Simulation summary

Fe3Co4 (space group I4/mmm) | r²SCAN (remark: metallic, and in good metals electrons carry most of the heat) | carrier thermal conductivity LσT at 300 K calculated with PBEsol 310 W/m·K | B/G 1.66 | speed of sound (longitudinal) 6.58 km s⁻¹ | transverse acoustic velocity 3.81 km s⁻¹ | vm 4.22 km s⁻¹ | characteristic Debye temperature Θ 560 K | κph,min 1.6 W/m·K
Ti2PdPt (space group #65) | r²SCAN (remark: metallic, and in good metals electrons carry most of the heat) | κel at 300 K from the Wiedemann–Franz relation 32 W/m·K | B/G 2.38 | speed of sound (longitudinal) 5.23 km s⁻¹ | transverse acoustic velocity 2.71 km s⁻¹ | vm 3.04 km s⁻¹ | characteristic Debye temperature Θ 364 K | κph,min 0.96 W/m·K
Ti2GaC (space group #160) | r²SCAN (remark: metallic, and in good metals electrons carry most of the heat) | κel at 300 K from the Wiedemann–Franz relation 49 W/m·K | B/G 1.32 | speed of sound (longitudinal) 7.43 km s⁻¹ | transverse acoustic velocity 4.56 km s⁻¹ | vm 5.04 km s⁻¹ | characteristic Debye temperature Θ 628 K | κph,min 1.6 W/m·K
trititanium aluminide (Ti3Al) (space group #194) | r²SCAN (remark: metallic, and in good metals electrons carry most of the heat) | κel at 300 K from the Wiedemann–Franz relation 14 W/m·K | B/G 1.86 | speed of sound (longitudinal) 6.98 km s⁻¹ | transverse acoustic velocity 3.91 km s⁻¹ | vm 4.35 km s⁻¹ | characteristic Debye temperature Θ 508 K | κph,min 1.3 W/m·K [measured: Debye temperature = 495 K (polycrystal, calorimetric, specific heat)]
BaSrAg2Zn2 (space group P-3m1) | r²SCAN (remark: metallic, and in good metals electrons carry most of the heat) | κel at 300 K from the Wiedemann–Franz relation 34 W/m·K | B/G 4.03 | speed of sound (longitudinal) 2.92 km s⁻¹ | transverse acoustic velocity 1.26 km s⁻¹ | vm 1.43 km s⁻¹ | characteristic Debye temperature Θ 141 K | κph,min 0.33 W/m·K
ordered IrIn0.5Ga0.5 (space group #123) | r²SCAN (remark: metallic, and in good metals electrons carry most of the heat) | carrier thermal conductivity LσT at 300 K calculated with PBEsol 110 W/m·K | B/G 2.68 | speed of sound (longitudinal) 4.60 km s⁻¹ | transverse acoustic velocity 2.30 km s⁻¹ | vm 2.58 km s⁻¹ | characteristic Debye temperature Θ 309 K | κph,min 0.83 W/m·K
ScNiGa5 (space group #123) | r²SCAN (remark: metallic, and in good metals electrons carry most of the heat) | κel at 300 K from the Wiedemann–Franz relation 52 W/m·K | B/G 1.99 | speed of sound (longitudinal) 4.93 km s⁻¹ | transverse acoustic velocity 2.70 km s⁻¹ | vm 3.01 km s⁻¹ | characteristic Debye temperature Θ 357 K | κph,min 0.91 W/m·K
MnPt5 (space group #65) | r²SCAN (remark: metallic, and in good metals electrons carry most of the heat) | carrier thermal conductivity LσT at 300 K calculated with PBEsol 67 W/m·K | B/G 2.82 | speed of sound (longitudinal) 4.32 km s⁻¹ | transverse acoustic velocity 2.12 km s⁻¹ | vm 2.38 km s⁻¹ | characteristic Debye temperature Θ 287 K | κph,min 0.78 W/m·K
Sc2PS (space group R-3m) | r²SCAN (remark: metallic, and in good metals electrons carry most of the heat) | κel at 300 K from the Wiedemann–Franz relation 49 W/m·K | B/G 1.43 | speed of sound (longitudinal) 7.52 km s⁻¹ | transverse acoustic velocity 4.52 km s⁻¹ | vm 5.00 km s⁻¹ | characteristic Debye temperature Θ 565 K | κph,min 1.3 W/m·K
Ba2Sc2P2O (space group I4/mmm) | r²SCAN+rVV10 (remark: metallic, and in good metals electrons carry most of the heat) | carrier thermal conductivity LσT at 300 K calculated with PBEsol 11 W/m·K | B/G 1.45 | speed of sound (longitudinal) 4.19 km s⁻¹ | transverse acoustic velocity 2.51 km s⁻¹ | vm 2.78 km s⁻¹ | characteristic Debye temperature Θ 276 K | κph,min 0.57 W/m·K
CaPt3B (space group #187) | r²SCAN (remark: metallic, and in good metals electrons carry most of the heat) | carrier thermal conductivity LσT at 300 K calculated with PBEsol 92 W/m·K | B/G 2.75 | speed of sound (longitudinal) 4.43 km s⁻¹ | transverse acoustic velocity 2.19 km s⁻¹ | vm 2.46 km s⁻¹ | characteristic Debye temperature Θ 294 K | κph,min 0.79 W/m·K
ZrIr2Cu (space group #123) | r²SCAN (remark: metallic, and in good metals electrons carry most of the heat) | κel at 300 K from the Wiedemann–Franz relation 32 W/m·K | B/G 2.28 | speed of sound (longitudinal) 4.99 km s⁻¹ | transverse acoustic velocity 2.63 km s⁻¹ | vm 2.94 km s⁻¹ | characteristic Debye temperature Θ 354 K | κph,min 0.94 W/m·K